When FeBr2 in P-3m1, #164 is calculated with DFT-PBEsol (remark: in its own antiferromagnetic order), the magnetization M is 0.00 μB per atom. In experiments on it, the saturation moment per atom is 1.416 μB (in a saturating field, 4.2 K, magnetization above the metamagnetic transition at 3.15 T).

When Ca3SnV12O32 in P1 is calculated with hybrid DFT (HSE06) (remark: the magnetic order is undecided), the magnetization M is 0.08 μB per atom.

We ran rev-vdW-DF2 on FePdSe4 in C2/m, #12 (moments aligned ↑↑↓) and found that its magnetization M is 0.06 μB per atom.

When K2PaSi3O9 in P6_3/m, #176 is calculated with DFT (r2SCAN), the magnetization M is 0.00 μB per atom.

When CoNi3Cu2 in P3m1 is calculated with HISS (remark: doubtful: the cells may be in different spin or electronic states, so their differences needn't come from the stated change), the magnetization M is 0.79 μB per atom.

We ran DFT (r2SCAN) on Nb5Fe4Si4 in I4/m, #87 and found that its magnetization M is 0.00 μB per atom.

We ran DFT (r2SCAN) on V2CS in R-3m, #166 and found that its magnetization M is 0.00 μB per atom.

When L12 Ni3Fe (+4.5% (111) biaxial strain) is calculated with DFT (r2SCAN), the magnetization M is 1.34 μB per atom. Experimentally, unstrained Ni3Fe (Cu3Au type, Pm-3m) has a saturation moment per atom of 1.2 μB (ordered, approximate).

We ran DFT (r2SCAN) on EuMgPd in Pnma, #62 and found that its magnetization M is 2.37 μB per atom.

We ran r2SCAN+U on MgNiFeRuO6 in R3 and found that its magnetization M is 0.60 μB per atom.

When Ba5Sr5In2 in C2/m, #12 is calculated with DFT (r2SCAN), the magnetization M is 0.05 μB per atom.

We ran r2SCAN+rVV10 on Bi2O2(SO3) in Aem2, #39 and found that its magnetization M is 0.00 μB per atom.

We ran DFT (r2SCAN) on cubic antiperovskite Ba3SbN and found that its magnetization M is 0.00 μB per atom.

When CsNaS in P4/nmm, #129 is calculated with DFT (r2SCAN), the magnetization M is 0.00 μB per atom.

We ran hybrid DFT (HSE06) on Ta6CoC3S6 in C2/m, #12 and found that its magnetization M is 0.11 μB per atom.

When Sc2B2O in P6_3/mmc, #194 is calculated with DFT (r2SCAN), the magnetization M is 0.00 μB per atom.

When Fe6AlGe in P4/mmm, #123 is calculated with DFT (r2SCAN), the magnetization M is 1.84 μB per atom.

We ran DFT (r2SCAN) on La2YRh in Cmcm, #63 and found that its magnetization M is 0.12 μB per atom.

When a (100) slab of Pt4Ni5 (~8 Å thick ({110} of the parent cubic lattice), outermost Ni replaced by Co) is calculated with optPBE-vdW, the magnetization M is 0.82 μB per atom.

When Re2Co3Al in Cmmm, #65 is calculated with DFT (r2SCAN), the magnetization M is 0.00 μB per atom.

When CaCu3Ga2Sb2O12 in Pn-3 is calculated with DFT (r2SCAN), the magnetization M is 0.15 μB per atom.

When Co3GaGe2 in P6/mmm, #191 is calculated with DFT (r2SCAN), the magnetization M is 0.00 μB per atom.

When CsLa3Ni8Ge8 in P2/c, #13 is calculated with DFT (r2SCAN), the magnetization M is 0.00 μB per atom.

When Cu2NiSiS4 in I-42m, #121 is calculated with DFT-PBEsol (remark: not the ground state), the magnetization M is 0.11 μB per atom.

We ran DFT (r2SCAN) on Ti10Al3Sb3 in P-62m, #189 and found that its magnetization M is 0.00 μB per atom.

When Fe4Rh3 in I4/mmm, #139 is calculated with DFT (r2SCAN), the magnetization M is 2.17 μB per atom.

We ran r2SCAN+U on CuFe5O8 in F-43m, #216 and found that its magnetization M is 1.07 μB per atom. In the lab, Cu0.5Fe2.5O4 (alloy, Fd-3m) shows a saturation moment per atom of 0.7143 μB (10 K, saturation magnetization).

When LaPu2O6 in P-3m1, #164 is calculated with DFT (r2SCAN) (remark: the magnetic order is undecided), the magnetization M is 0.78 μB per atom.

When Ta3BeB3 in Cmcm, #63 is calculated with DFT (r2SCAN), the magnetization M is 0.00 μB per atom.

We ran r2SCAN+rVV10 on RbCu2P2S6 in P-1, #2 and found that its magnetization M is 0.00 μB per atom.

When Nb5Sb4 in I4/m, #87 is calculated with DFT (r2SCAN), the magnetization M is 0.00 μB per atom.

When Zr2PdGa3 in Cm, #8 is calculated with DFT (r2SCAN), the magnetization M is 0.00 μB per atom.